Simulation summary

Formula & Symmetry & Case & Theory & Remark & Result & experiment \\
\hline
GeO2 & I-43m, #217 & - & DFT-r2SCAN & - & G 16 GPa; Young's modulus of elasticity 39 GPa & GeO2 (amorphous, vitreous): Young's modulus 43.3 GPa (298 K); GeO2 (rutile, P42/mnm): shear modulus 150.9 GPa (293 K, Hill average of single-crystal elastic constants, ultrasonic pulse) \\
Eu2ZnGe2OS6 & P-42_1m, #113 & at the r2SCAN geometry & HISS & - & theoretical E_g 2.59 eV & band gap 2.35 eV (powder, diffuse reflectance) \\
cubic ZrRu (100)/cubic Au (100) & - & - & r2SCAN+rVV10 & - & W_sep 3.85 J/m²; minimum interfacial distance 2.76 Å; ΔΦ (ZrRu relative to Au) -0.964 eV & - \\
ZrSb2 & I4/mcm & (101) surface & DFT-PBEsol & - & surface energy per unit area 1.05 J/m² & - \\
ordered Sn0.25Ge0.75O2 & Immm, #71 & Cl-for-O substitution, 4j position, fractional coordinates 0.5, 0, 0.31, at the defect's most favourable allowed chemical potentials & r2SCAN with HSE06 band edges & further charges may be stable & formation energy at the VBM for charge state 0 3.27 eV & - \\
Sc2MgSn3 & C2/c, #15 & - & DFT-r2SCAN & - & R at λ = 450 nm 61 %; R at λ = 550 nm 60 %; R at λ = 633 nm 59 %; R at λ = 650 nm 59 % & - \\
CaAl2S4 & Imma & - & DD-RSH-CAM & - & theoretical E_g 2.49 eV & CaAl2S4 (Fddd): band gap 4.83 eV (single crystal, 13 K, optical absorption) \\
ordered In1.5Ga0.5S2Te & P1, #1 & - & DFT-PBEsol & - & VRH shear modulus G 11.35 GPa; E_VRH 28.79 GPa; frequency of the highest optical mode at Γ in the computed cell 368.3 cm⁻¹; alloy formation enthalpy from the Cc parent compounds Ga2S2Te and In2S2Te 3.719 meV atom⁻¹; Poisson's ratio (Hill) 0.268; polycrystalline longitudinal sound velocity 2.786 km/s & - \\
Ca(SCN)2 & C2/c, #15 & La-for-Ca substitution & r2SCAN with HSE06 band edges & further charges may be stable & zero-phonon line for hole capture in charge state -1 3.33 eV; mean energy of the phonons coupled to hole capture by a centre of charge -1 86 meV; 300 K emission peak width (FWHM) for capture of a VBM hole by the -1 charge state 0.71 eV & - \\
Hf4NbSn3 & I4/mcm & - & r2SCAN+DMFT at 600 K with a fixed double counting, paramagnetic & - & PM-state E_gap (DMFT) 0.0 eV; mass enhancement m*/m from DFT+DMFT 1.03; γ per formula unit (DMFT) 13.6 mJ/(mol K²); equal-time local moment from DMFT 1.732 μ_B; long-time local moment from DMFT 0.12 μ_B & - \\
Aea2 Si2CN4(100) on Pm-3m FeCo(110) & - & - & r2SCAN+rVV10 & this method missed its lab check & bulk static dielectric constant of the film material along the film normal 5.17; bulk ε_∞ of the film material along the surface normal 2.85 & - \\
β-MgMoO4 & C2/m, #12 & Nb-for-Mo substitution, 4i site at (0.27, 0, 0.91) & r2SCAN with HSE06 band edges & - & spectral width of the emission at T = 300 K (e⁻ capture, initial q = 0) 0.62 eV & - \\
LaAlxIn1−xO3 (x = 0.25)/CaHfO3 heterostructure, pseudomorphic on CaHfO3(001) & - & - & a dielectric-dependent hybrid + spin-orbit coupling & this method failed a lab check: barrier for electrons & CBO (CaHfO3 relative to LaAl0.25In0.75O3) 0.613 eV & - \\
Cu3VSeS3 & R3m, #160 & temperature: 600 K & DFT-r2SCAN & - & lattice thermal conductivity κ_L 3.9 W/(m·K); isotopically pure lattice thermal conductivity 4.0 W/(m·K); κ_lat (grain size 100 nm) 2.3 W/(m·K); phonon thermal diffusivity 2.0 mm²/s; volumetric specific heat at constant volume 2.01 MJ/(m³ K); specific-heat-weighted anharmonic phonon linewidth in percent of frequency 3.9 & - \\
Y2Mg3Cu4 & C2/m, #12 & - & DFT-r2SCAN & - & elastic tensor component C46 0.3 GPa & - \\
rock-salt LiCl & Fm-3m & - & DFT-HSE06 & - & theoretical E_g 7.78 eV & band gap 9.4 eV \\